{"compound": "Ba2In2O5", "space_group": "P4/mmm", "method": "HSE06 with spin–orbit coupling", "undoped Seebeck coefficient with scattering by density of states (900 K) [μV/K]": -793}
{"compound": "LiVS2", "space_group": "P31m", "method": "r2SCAN+rVV10", "shear modulus [GPa]": 46, "Young's modulus [GPa]": 113}
{"compound": "pyrophyllite dehydroxylate (Al2Si4O11)", "method": "r2SCAN+rVV10", "elastic constant (C44) [GPa]": 26.9, "elastic constant (C55) [GPa]": 12.8, "elastic constant (C66) [GPa]": 69.3, "elastic constant (C14) [GPa]": -3.4, "elastic constant (C15) [GPa]": 5.9, "elastic constant (C16) [GPa]": -4.0}
{"compound": "beta-Ga2O3", "system": "Be–N complex (Be_{Ga}–N_{O})", "method": "DFT-HSE06", "remark": "Be_Ga–N_O(+4) has rearranged away from the named sites; Be_Ga–N_O(+4) may not be converged; the host may rearrange around Be_Ga–N_O(+3); the host may rearrange around Be_Ga–N_O(+4)", "transition level above valence band (+4/+3) [eV]": 1.27, "transition level below conduction band (+4/+3) [eV]": 2.91}
{"compound": "YCI", "space_group": "C2/m", "method": "r2SCAN+rVV10", "permittivity at 633 nm (ε1)": 2.7, "permittivity at 633 nm (ε2)": 0.75}
{"compound": "Sn2SbTe", "space_group": "R3m", "method": "r2SCAN+rVV10", "volume [Å³ per atom]": 31.0}
{"compound": "JBW zeolite SiO2", "method": "DFT-HSE06", "theoretical least direct gap [eV]": 7.20, "theoretical band gap with spin-orbit coupling [eV]": 7.20, "observed": "SiO2 (P42/mnm): optical gap 8.75 eV (single crystal, 290 K, optical absorption threshold); SiO2 (amorphous, fused silica): band gap 9.0 eV (298 K)"}
{"compound": "Rb2LiInAs2", "space_group": "Ibam", "method": "r2SCAN+rVV10 shifted to the HSE06 gap", "theoretical onset above band gap [eV]": 0.21, "onset of direct absorption at 10 per μm [eV]": 2.32, "direct absorption at 589 nm [per μm]": 4.7, "efficiency of an ideal solar cell 0.5 μm thick by direct absorption [%]": 25.5}
{"compound": "TiPdZnAl", "space_group": "F-43m", "system": "(1 1 0) slab, thickness t = 6.5 Å", "method": "r2SCAN+SOC", "work function [eV]": 4.47}
{"compound": "1T'-MoTe2(001) on a hexagonal InGaO3(10-12) substrate", "method": "r2SCAN+rVV10 with HSE06 band edges", "remark": "this method failed a lab check: a barrier's change between two metals on one substrate", "electron barrier [eV]": -0.12, "hole barrier [eV]": 3.41}
{"compound": "ZrNbV2Ge2", "space_group": "P4mm", "method": "DFT-r2SCAN", "elastic constant (C11) [GPa]": 206, "elastic constant (C12) [GPa]": 169, "elastic constant (C13) [GPa]": 81.6, "elastic constant (C33) [GPa]": 327, "elastic constant (C44) [GPa]": 84.0, "elastic constant (C66) [GPa]": 162}
{"compound": "Ba2PtSe", "space_group": "R-3m", "system": "300 K", "method": "r2SCAN+rVV10", "lattice thermal conductivity (a) [W/(m K)]": 3.0, "lattice thermal conductivity (b) [W/(m K)]": 3.0, "lattice thermal conductivity (c) [W/(m K)]": 2.8}
{"compound": "La16Ga15SbO48", "space_group": "R-3", "method": "DFT-HSE06", "theoretical band gap [eV]": 2.91}
{"compound": "Al2VO5", "space_group": "Cmcm", "method": "DFT-HSE06", "sizes of the largest moments within atomic spheres (V) [μB]": 0.78}
{"compound": "Mg2Pt3Sb", "space_group": "R-3m", "method": "DFT-r2SCAN", "interband ε2 (3 eV)": 9.5, "interband ε2 (5 eV)": 6.1}
{"compound": "Cs2PbZn2Te4", "space_group": "C2/m", "method": "r2SCAN+rVV10 shifted to the HSE06 gap", "refractive index at long wavelengths": 2.68, "electronic permittivity": 7.18, "refractive index at 589 nm": 3.04, "birefringence at long wavelengths": 0.159, "birefringence at 589 nm": 0.360, "onset of direct absorption at 1 per μm [eV]": 2.18}
{"compound": "Zr2Ga2Al", "space_group": "Fdd2", "method": "DFT-r2SCAN", "elastic constant (C11) [GPa]": 245, "elastic constant (C12) [GPa]": 71.1, "elastic constant (C13) [GPa]": 53.0, "elastic constant (C22) [GPa]": 207, "elastic constant (C23) [GPa]": 82.0, "elastic constant (C33) [GPa]": 238}
{"compound": "ordered K0.5Na0.5ZnP", "space_group": "P4mm", "method": "PET-OMat-S (machine-learned potential)", "lowest optical phonon at the zone centre (negative if imaginary) [cm⁻¹]": 98.98}
{"compound": "ScAg2Si2", "space_group": "I4/mmm", "method": "DFT-r2SCAN", "interband ε2 (0.5 eV)": 26, "interband ε2 (0.75 eV)": 58, "interband ε2 (1 eV)": 29, "interband ε2 (1.25 eV)": 14, "interband ε2 (1.5 eV)": 16, "interband ε2 (2 eV)": 19}
{"compound": "YCo6Si6", "space_group": "P6/mmm", "method": "DFT-r2SCAN", "colour CIELAB (L*)": 66, "colour CIELAB (a*)": 11, "colour CIELAB (b*)": -13, "colour CIELAB (C*)": 17}
{"compound": "BaAgScTe3", "space_group": "Cmcm", "method": "DFT-HSE06", "theoretical least direct gap [eV]": 1.40}
{"compound": "CuZn(110) coating on YF3(001)", "method": "r2SCAN+rVV10", "spacing [Å]": 2.32}
{"compound": "TlCoMnCl6", "space_group": "P1", "method": "r2SCAN+U+rVV10", "energy above hull [meV/atom]": 77, "density [g/cm³]": 3.76, "formation energy with spin-orbit coupling [eV/atom]": -1.130}
{"compound": "NbRhSi", "space_group": "Pnma", "method": "DFT-r2SCAN", "absorption of a small sphere in water (400 to 700 nm) [μm²/μm³]": 11, "absorption of a small sphere in water (700 to 1350 nm) [μm²/μm³]": 3.1}
{"compound": "Ti2TaV2B6", "space_group": "Cmmm", "method": "DFT-r2SCAN", "nearest neighbours (B–B) [Å]": 1.78, "nearest neighbours (V–B) [Å]": 2.29, "nearest neighbours (Ti–B) [Å]": 2.30, "nearest neighbours (Ta–B) [Å]": 2.38}
{"compound": "MoTeSe", "space_group": "R3m", "method": "r2SCAN+rVV10 and r2SCAN", "remark": "signs depend on the cell's orientation", "piezoelectric strain coefficient (d15) [pC/N]": -3.4, "piezoelectric strain coefficient (d22) [pC/N]": -5.2, "piezoelectric strain coefficient (d31) [pC/N]": 0.2, "piezoelectric strain coefficient (d33) [pC/N]": -5.6}
{"compound": "Na2PtSe2", "space_group": "Cmc21", "system": "(010) surface, ending in Se over Na, from the bulk band edges", "method": "DFT-r2SCAN", "surface electron affinity [eV]": 3.18}
{"compound": "orthorhombic Y2TiO5", "space_group": "Pnma", "system": "valence-band holes", "method": "HSE06 with spin–orbit coupling", "highest power factor over relaxation time (300 K) [×10¹⁰ W/(m K² s)]": 19, "highest power factor over relaxation time (600 K) [×10¹⁰ W/(m K² s)]": 23}
{"compound": "La2Pt4CuGa3", "space_group": "P-4m2", "method": "DFT-r2SCAN", "states at the Fermi level [per eV per atom]": 0.45}
{"compound": "ordered AgTe0.5SeS0.5", "space_group": "Cc", "system": "valence-band holes", "method": "HSE06 with spin–orbit coupling", "Seebeck coefficient at 900 K (doping 1e+18 per cm³) [μV/K]": 683, "Seebeck coefficient at 900 K (doping 1e+19 per cm³) [μV/K]": 497, "Seebeck coefficient at 900 K (doping 1e+20 per cm³) [μV/K]": 302, "Seebeck coefficient at 900 K (doping 1e+21 per cm³) [μV/K]": 130}
{"compound": "Cs3Ca2US6", "space_group": "C2/m", "method": "r2SCAN+rVV10", "volume [Å³ per atom]": 29.2}
{"compound": "C4H4MnN8O2", "space_group": "P21/c", "method": "r2SCAN with spin–orbit coupling", "magnetic anisotropy constant [MJ/m³]": 0.020, "magnetic anisotropy energy [meV per magnetic atom]": 0.025}